Computed values

WRh2Al in I4/mmm / PBEsol+DMFT / coefficient of the T-linear term in the electronic heat capacity: 11.644 mJ/(mol K²)
beta-MoB in No. 63, (100) biaxial strain, ε = +1.2% / PBEsol+DMFT / coefficient of the T-linear term in the electronic heat capacity: 2.394 mJ/(mol K²) [experiment: unstrained MoB (phase not stated): Sommerfeld coefficient 2.32 mJ/(mol K²)]
orthorhombic CV2, under 10 GPa pressure / PBEsol+DMFT / coefficient of the T-linear term in the electronic heat capacity: 4.344 mJ/(mol K²) [experiment: VC0.5 (alloy, orthorhombic, Pbcn) at ambient pressure: Sommerfeld coefficient 2.27 mJ/(mol K²)]
TiAl3-type VPt3, +1.5% axial strain in the [110] direction / PBEsol+DMFT / coefficient of the T-linear term in the electronic heat capacity: 16.272 mJ/(mol K²)
ZrVSn in I4/mmm / PBEsol+DMFT / coefficient of the T-linear term in the electronic heat capacity: 6.543 mJ/(mol K²)
Co4Ga in No. 87, (001) biaxial strain, ε = -2.4% / PBEsol+DMFT / coefficient of the T-linear term in the electronic heat capacity: 51.05 mJ/(mol K²)
ordered W0.75Mo0.25C in No. 38 / PBEsol+DMFT / coefficient of the T-linear term in the electronic heat capacity: 0.798 mJ/(mol K²)
ZrNi2Si2 in No. 139, (001) biaxial strain, ε = +1.2% / PBEsol+DMFT / coefficient of the T-linear term in the electronic heat capacity: 6.280 mJ/(mol K²)
CoAgAl5 in No. 8 / PBEsol+DMFT / coefficient of the T-linear term in the electronic heat capacity: 13.517 mJ/(mol K²)
Fe3CoS4 in No. 121 / PBEsol+DMFT / coefficient of the T-linear term in the electronic heat capacity: 9.104 mJ/(mol K²)
LaTi2Ga2 in No. 139, fixed LaSc2Ga2 cell / PBEsol+DMFT / coefficient of the T-linear term in the electronic heat capacity: 34.450 mJ/(mol K²)
HfTa2Co4Ge2Si2 in No. 71 / PBEsol+DMFT / coefficient of the T-linear term in the electronic heat capacity: 12.35 mJ/(mol K²)
FeCo2B in No. 62, (100) biaxial strain, ε = -0.5% / PBEsol+DMFT / coefficient of the T-linear term in the electronic heat capacity: 47.88 mJ/(mol K²)
CsRh2As2 in I4/mmm, (101) surface, 7.7 Å film / PBEsol+DMFT / coefficient of the T-linear term in the electronic heat capacity: 11.655 mJ/(mol K²)
TiPt2Se3Te3 in No. 157, (0001) biaxial strain, ε = +2.4% / PBEsol+DMFT / coefficient of the T-linear term in the electronic heat capacity: 2.196 mJ/(mol K²)
Ti6Ga2C in No. 225 / PBEsol+DMFT / coefficient of the T-linear term in the electronic heat capacity: 70.416 mJ/(mol K²)
ordered V6Al0.5Ga0.5N in No. 148 / PBEsol+DMFT / coefficient of the T-linear term in the electronic heat capacity: 23.696 mJ/(mol K²)
ε-TiO / PBEsol+DMFT / coefficient of the T-linear term in the electronic heat capacity: 0.522 mJ/(mol K²)
TaFeAs in No. 189 / PBEsol+DMFT / coefficient of the T-linear term in the electronic heat capacity: 19.245 mJ/(mol K²)
W4V2CN in No. 164, fixed Ti4V2CN cell / PBEsol+DMFT / coefficient of the T-linear term in the electronic heat capacity: 22.672 mJ/(mol K²)
MnGa4 in No. 229, +1.5% shear deformation between [110] and [001] / PBEsol+DMFT (remark: not the ground state) / coefficient of the T-linear term in the electronic heat capacity: 18.790 mJ/(mol K²) [experiment: MnGa4 (Im-3m): Sommerfeld coefficient 9.15 mJ/(mol K²) (at low temperatures, by relaxation calorimetry, on several crystals glued together)]
Ti6N2O in No. 162 / PBEsol+DMFT / coefficient of the T-linear term in the electronic heat capacity: 21.618 mJ/(mol K²)
Sc2RuIr in No. 225 / PBEsol+DMFT / coefficient of the T-linear term in the electronic heat capacity: 4.792 mJ/(mol K²)
Ti4CrS4 in No. 87 / PBEsol+DMFT / coefficient of the T-linear term in the electronic heat capacity: 12.465 mJ/(mol K²)